We ran TPSS on Au1 Ca2 Pd1 [Fm-3m, no. 225] and found that its volume per atom is 22.7 A^3/atom.
When Ge3 Ta2 Zr3 [P6_3/mcm, no. 193] is calculated with r²SCAN, the volume per atom is 18.5 A^3/atom.
We ran r2SCAN+rVV10 on Cs3 I4 In1 [Cmmm, no. 65] and found that its volume per atom is 52.5 A^3/atom.
When Co3 Ni8 [C2/m, no. 12] is calculated with r²SCAN, the volume per atom is 10.6 A^3/atom.
We ran r²SCAN on Ba6 Cu1 Ni1 [P-31c, no. 163] and found that its volume per atom is 50.4 A^3/atom.
When Ba2 Bi4 Mg3 [Cmce, no. 64] is calculated with r2SCAN+rVV10, the volume per atom is 31.1 A^3/atom.
When Cd7 S4 Se1 Te2 [Imm2, no. 44] is calculated with r²SCAN, the volume per atom is 28.4 A^3/atom.
We ran PET-OMAD-S (machine-learned potential) on Bi1 In1 Te3 [R3m, no. 160] and found that its volume per atom is 30.8 A^3/atom.
When Co1 Si1 Y2 [P2_1/m, no. 11] is calculated with r²SCAN, the volume per atom is 21.6 A^3/atom.
When AlB2P3 [P3m1] (at 5 GPa) is calculated with r²SCAN, the volume per atom is 13.9 A^3/atom.
We ran r²SCAN on Ir1 O6 Y2 [P2_1/c, no. 14] and found that its volume per atom is 13.0 A^3/atom.
When manganese monoboride [I4_1/amd, no. 141] is calculated with MACE-MPA-0 (machine-learned potential), the volume per atom is 7.8 A^3/atom. Experimentally, MnB (Pnma) has a volume of 8.59 Å³/atom (300 K, diffraction).
When Cu1 Pt1 Sr6 [P-31c, no. 163] is calculated with r²SCAN, the volume per atom is 43.6 A^3/atom.
When Au1 In2 [I4/mcm, no. 140] is calculated with GGA-PBEsol, the volume per atom is 21.7 A^3/atom. When Au1 In2 (Fm-3m) is measured, the volume is 22.91 Å³/atom (diffraction).
When O3 Tl1 U1 [Pm-3m, no. 221] is calculated with r2SCAN+U, the volume per atom is 16.3 A^3/atom.
When Br7 Cs1 Na2 Pb2 [I4/mmm, no. 139] is calculated with r2SCAN+rVV10, the volume per atom is 34.3 A^3/atom.
We ran r²SCAN on Ge3 N4 W1 [P6_3, no. 173] and found that its volume per atom is 19.3 A^3/atom.
When Cs2IrAgH6 [P-3m1] is calculated with r²SCAN, the volume per atom is 18.1 A^3/atom.
When Bi1 Te2 Y3 [Immm, no. 71] is calculated with r2SCAN+rVV10, the volume per atom is 29.7 A^3/atom.
When Mg4Pt2AlSi [P-6m2] is calculated with r²SCAN, the volume per atom is 17.3 A^3/atom.
When As1 Bi2 P1 Sc4 [P2/m, no. 10] is calculated with PET-OMat-S (machine-learned potential), the volume per atom is 23.2 A^3/atom.
We ran r²SCAN on SnGe3O8 [Immm] and found that its volume per atom is 10.1 A^3/atom.
We ran r²SCAN on Ta4FeGe [P4/mcc] and found that its volume per atom is 16.3 A^3/atom.
When B2 Ni4 Pd1 Pt1 [Amm2, no. 38] (biaxial ε_∥ = +0.8%, (001) plane) is calculated with r2SCAN+rVV10, the volume per atom is 10.3 A^3/atom.
We ran GGA-PBEsol on Al1 Cu2 In1 Se2 Te2 [P1, no. 1] and found that its volume per atom is 25.3 A^3/atom.
When Ga2Se3S2 [Cm] is calculated with MACE-MPA-0+D3(BJ) (machine-learned potential), the volume per atom is 23.5 A^3/atom.
We ran r2SCAN-L on Cr2B [I4/mcm] (at 1.5 GPa) and found that its volume per atom is 9.2 A^3/atom. In the lab, Cr2B (I4/mcm) at ambient pressure shows a volume of 9.67 Å³/atom (diffraction).
We ran optB88-vdW on tin monosulfide [Imm2, no. 44] (ε_[001] = -1%, uniaxial) and found that its volume per atom is 25.6 A^3/atom. Experimentally, unstrained SnS (Pnma) has a volume of 24.19 Å³/atom (diffraction).
We ran r²SCAN on H6 K1 Mg2 Rb1 [P4/mmm, no. 123] and found that its volume per atom is 13.2 A^3/atom.
When Zn6In2N [Fm-3m] is calculated with r2SCAN+SOC, the volume per atom is 15.7 A^3/atom.
When Bi3SbSeTe5 [Pm] (+1% biaxial strain in the (001) plane) is calculated with r2SCAN+D3(BJ), the volume per atom is 33.8 A^3/atom.
When Bi1 Co2 O6 [P-31m, no. 162] is calculated with r2SCAN+U, the volume per atom is 10.2 A^3/atom.